L12 Cu3Au (Pm-3m): calculated and measured properties

### Formation energy
| source | value | notes |
|---|---|---|
| DFT (PBE) | -0.041 eV/atom | calculated |
| DFT (PBEsol) | -0.047 eV/atom | calculated |
| BLYP | -0.039 eV/atom | calculated |
| SevenNet-l3i5 (machine-learned potential) | -0.037 eV/atom | calculated |
| the RPA on formation and cohesion (on r2SCAN's orbitals) | -0.082 eV/atom | calculated |
| BEEF-vdW | -0.027 eV/atom | calculated |
| DFT-LDA | -0.042 eV/atom | calculated |
| PBE0 | -0.068 eV/atom | calculated |
| HSE06 hybrid DFT | -0.071 eV/atom | calculated |
| r2SCAN meta-GGA | -0.041 eV/atom | calculated |
| RPBE | -0.044 eV/atom | calculated |
| PBE+D3 | -0.032 eV/atom | calculated |
| revPBE+D3 | -0.024 eV/atom | calculated |
| r2SCAN+rVV10 | -0.041 eV/atom | calculated |
| measured | -26.8 kJ/mol, or -0.0694 eV/atom | formation enthalpy, L12 |
| measured | -29 kJ/mol, or -0.074 eV/atom | formation enthalpy, 320 K |
| measured | -28.45 kJ/mol, or -0.07372 eV/atom | formation enthalpy, quoted from Orr |

### Thermal expansion at 300 K
| source | value | notes |
|---|---|---|
| PET-OMAD-S (machine-learned potential) | 17.33 10⁻⁶/K | calculated |
| DFT (PBEsol) | 13.63 10⁻⁶/K | calculated |
| measured | 15.9 10⁻⁶/K | Cu3Au I, ordered, 293 K |

### Debye temperature
| source | value | notes |
|---|---|---|
| vdW-DF2 | 200 K | calculated |
| revPBE+D3 | 321 K | calculated |
| PW91 | 276.3 K | calculated |
| EAM (force field) | 201.3 K | calculated |
| DFT (PBEsol) | 302.8 K | calculated |
| PET-OMAD-S (machine-learned potential) | 281 K | calculated |
| HSE06 hybrid DFT | 266 K | calculated |
| r2SCAN meta-GGA | 291 K | calculated |
| DFT (PBE) | 273 K | calculated |
| r2SCAN+D3 | 301 K | calculated |
| SevenNet-l3i5 (machine-learned potential) | 247.2 K | calculated |
| DFT-LDA | 305.3 K | calculated |
| LAK | 264 K | calculated |
| SevenNet-0 (machine-learned potential) | 255.8 K | calculated |
| measured | 285 K | ordered L1_2, calorimetric |
| measured | 284 K | - |

### Entropy at 300 K
| source | value | notes |
|---|---|---|
| DFT (PBEsol) | 142.9 J/(K mol AuCu3) | calculated |
| PET-OMAD-S (machine-learned potential) | 145.4 J/(K mol AuCu3) | calculated |
| measured | 37.15 J/(mol K) for Cu0.75Au0.25 | standard entropy, S(298.15 K) - S(0) from isothermal calorimetry |

### Heat capacity at 300 K
| source | value | notes |
|---|---|---|
| PET-OMAD-S (machine-learned potential) | 99.2 J/(K mol AuCu3) | calculated |
| DFT (PBEsol) | 98.6 J/(K mol AuCu3) | calculated |
| measured | 24.5 J/(mol K) for Cu0.75Au0.25 | heat capacity, 298.15 K, isothermal calorimetry |

### Volume
| source | value | notes |
|---|---|---|
| r2SCAN+D4 | 12.86 Å³/atom | calculated |
| WC | 12.85 Å³/atom | calculated |
| RPBE | 13.96 Å³/atom | calculated |
| OFR2 | 12.81 Å³/atom | calculated |
| DFT (PBEsol) | 12.81 Å³/atom | calculated |
| BLYP | 14.33 Å³/atom | calculated |
| DFT-LDA | 12.4 Å³/atom | calculated |
| rSCAN | 13.06 Å³/atom | calculated |
| PBE0 | 13.39 Å³/atom | calculated |
| HISS | 13.38 Å³/atom | calculated |
| EAM (force field) | 13.03 Å³/atom | calculated |
| PET-OMAD-S (machine-learned potential) | 12.78 Å³/atom | calculated |
| CHGNet 0.3.0 (machine-learned potential) | 13.42 Å³/atom | calculated |
| r2SCAN meta-GGA | 13.02 Å³/atom | calculated |
| measured | 13.08 Å³/atom | diffraction |